Calculated properties

Sr$_3$Ca$_2$Cu (space group Immm) by r2SCAN => V/N 44.3 Å³/atom
C$_{16}$H$_{11}$ClN$_2$OS$_2$ (space group P$\bar{1}$) by r2SCAN+rVV10 => V/N 11.3 Å³/atom
La$_2$Pd$_6$Si (space group Immm) by r2SCAN => La 5d PDOS at E$_F$ (states/eV/La atom) 0.26, La 4f PDOS at E$_F$ (states/eV/La atom) 0.033, Pd 4d PDOS at E$_F$ (states/eV/Pd atom) 0.12, Si 3p PDOS at E$_F$ (states/eV/Si atom) 0.30
BiRhBr$_6$ (space group C2), 2D form, 1 layer thick by r2SCAN+D3(BJ) => cleavage energy E$_{cl}$ 0.19 J/m2
PtNO$_2$F$_6$ (space group Cmmm) by optPBE-vdW => V/N 13.3 Å³/atom
C6H5ClN2 (space group P-1) by PET-OMat-S+D3(BJ) (machine-learned potential) => V/N 11.5 Å³/atom; vs measured: volume 12.61 Å³/atom (123 K, diffraction)
La2ThSi6CN10 (space group Cmm2) by HSE06 => calculated direct band gap 2.87 eV
CaCo(SO$_4$)$_2$ (space group C2/m) by r2SCAN+U => nearest-neighbour S–O distance 1.46 angstrom, nearest-neighbour Co–O distance 2.01 angstrom, nearest-neighbour Ca–O distance 2.36 angstrom
C$_{22}$H$_{14}$ (space group P2$_1$), $\mathrm{Al_{C}}$ defect, crystallographic site 2a located at 0.45, 0.62, 0.85 by HSE06 => ε(+/0) − E$_v$ 0.02 eV, donor ionization energy (+/0) 2.94 eV, acceptor ionization energy (0/−) 2.01 eV, E$_c$ − ε(0/−) 0.95 eV
BaMg6Ag4 (space group P-6m2) by r2SCAN => energy below which phonons contribute half of the electrical resistivity at 77 K 8.6 meV
As$_4$Se$_4$IBr$_3$ (space group Cm) by r2SCAN+D3(BJ) => average nearest-neighbor distance around Br (CN = 3) 2.910 angstrom, average nearest-neighbor distance around I (CN = 3) 3.028 angstrom
Ba$_3$Zn (space group Cmcm) by r2SCAN+rVV10 => Bader volume averaged over Ba sites 47.1 Å^3, Bader volume averaged over Zn sites 48.9 Å^3
HgCd$_3$O$_4$ (space group Pmmm), uniaxial [010] strain of +3% by r2SCAN+D3(BJ)+SOC => V/N 13.3 Å³/atom
CsLiZn$_3$O$_4$ (space group Cm) by HSE06 => calculated direct band gap 3.55 eV
CaNdMgTaO$_6$ (space group Pc) by HSE06 => enthalpy of formation -3.20 eV per atom
rhombohedral perovskite LaAlO$_3$ by r2SCAN => min. optical phonon freq. at Γ (imag. as negative) 33.54 cm⁻¹, direction-averaged lattice contribution to the thermal conductivity at 300 K 10.34 W m⁻¹ K⁻¹, lattice contribution to the thermal conductivity normal to the c axis at 300 K 9.608 W m⁻¹ K⁻¹, c-axis lattice thermal conductivity at 300 K 11.79 W m⁻¹ K⁻¹, mean phonon thermal conductivity κ$_{ph}$ at 300 K, excluding phonon-isotope scattering 10.35 W m⁻¹ K⁻¹; vs measured: thermal conductivity 11.5 W/(m K) (295 K, dc heated bar)